- BaLa2Sc2O7 in #136: HSE06 hybrid DFT computed E_gap 5.32 eV
- 1T-titanium ditelluride: optB86b-vdW computed E_gap 0.00 eV [experiment: band gap 0 eV (metallic, no gap)]
- Cs2BaThS4 in P2/m: r²SCAN+rVV10 computed E_gap 2.45 eV
- Cd3FeSe4 in #25: HSE06 hybrid DFT computed E_gap 1.78 eV
- Fe5Ir in #65, (0 1 0) facet, film thickness 17.3 Å: HSE06 hybrid DFT computed E_gap 0.00 eV
- CaCo2SiGa in #107, at the lattice parameters of CaCo2SiSb: DFT-LDA computed E_gap 0.00 eV
- Cs2SrCu2Cl6 in #12: HSE06 hybrid DFT computed E_gap 4.23 eV
- ordered Ga0.625In0.375N in #156: evGW0@PBEsol computed E_gap 1.15 eV
- CoMnO3 in #12: r²SCAN+U computed E_gap 1.13 eV
- CuPt-ordered In0.5Al0.5P, -2% (0001) biaxial strain: GLLB-SC computed E_gap 2.07 eV [experiment: In0.5Al0.5P (alloy, F-43m): smallest direct gap 2.69 eV (film, 5 K)]
- TiTa2Nb3 in #123, ε_[110] = +1.5%, uniaxial: OFR2 computed E_gap 0.00 eV
- GaAl2N2P in #8: HSE12s computed E_gap 0.00 eV
- LaMgAg4Zn2 in R-3m: r2SCAN meta-GGA computed E_gap 0.00 eV
- RuIr6Ga in #123: r2SCAN meta-GGA computed E_gap 0.00 eV
- Ta2Ir5Si in #123: r2SCAN meta-GGA computed E_gap 0.00 eV
- C12H14Cl2N2O2 in #15: HSE06 hybrid DFT computed E_gap 5.05 eV